Calculated properties

Pt2Rh3Ru4 (No. 12) by DFT (r2SCAN) -> formation energy 0.00 eV per atom
NaCu9 (P4/nmm) by r2SCAN+rVV10 -> formation energy 0.08 eV per atom
Cu3Ga2Sc (No. 194) by DFT (r2SCAN) -> formation energy -0.32 eV per atom
O6PbPuRh (No. 163) by r2SCAN+U -> formation energy -1.73 eV per atom
Al3O12Sc2Y3 (No. 230) by HSEsol -> formation energy -3.65 eV per atom
Au3Ag2Zn (Cmmm) by DFT-PBEsol -> formation energy -0.12 eV per atom
S2SbSc4 (No. 63) by TPSS (remark: doubtful: it includes the strain energy of another functional's geometry) -> formation energy -1.49 eV per atom
C8H6N4O8 (No. 14) by r2SCAN+rVV10 -> formation energy -0.14 eV per atom
Ag3Hf (No. 59) by DFT (r2SCAN) -> formation energy 0.03 eV per atom
CaF5Ni (No. 14) by r2SCAN+U -> formation energy -2.89 eV per atom
CaSn2O5 (Cmcm) by DFT-PBEsol -> formation energy -2.04 eV per atom
Ni4SnSiO8 (F-43m) by r2SCAN+rVV10 -> formation energy -1.71 eV per atom
Ag4O5Te (No. 15) by DFT (r2SCAN) -> formation energy -0.54 eV per atom
InAl2Sb3 (Imm2) by r2SCAN+rVV10 -> formation energy -0.22 eV per atom
Ga3SnY4 (No. 44) by DFT (r2SCAN) -> formation energy -0.78 eV per atom
NaLi2VF6 (R3) by r2SCAN+U -> formation energy -3.16 eV per atom
CH5N3 (No. 19) by r2SCAN+rVV10 -> formation energy -0.20 eV per atom
Bi2O6TiZn (No. 143) by r2SCAN+D4 -> formation energy -1.91 eV per atom
O2Sr (No. 15) by DFT (r2SCAN) -> formation energy -2.10 eV per atom; vs experiment: O2Sr (I4/mmm): formation enthalpy = -633.6 kJ/mol, or -2.189 eV/atom (298 K, Kubaschewski thermochemical tables)
Rb3LiCu2Cl8 (C2/m) by r2SCAN+rVV10 -> formation energy -1.60 eV per atom
MgSi2O5 (C2/c) by DFT (r2SCAN) -> formation energy -2.95 eV per atom
B2SSbZr4 (No. 187) by vdW-DF -> formation energy -1.01 eV per atom
FeSbTe (Pmn21) by DFT (r2SCAN) -> formation energy -0.01 eV per atom
Cl2CsO3SeTm (No. 14) by DFT (r2SCAN) -> formation energy -2.26 eV per atom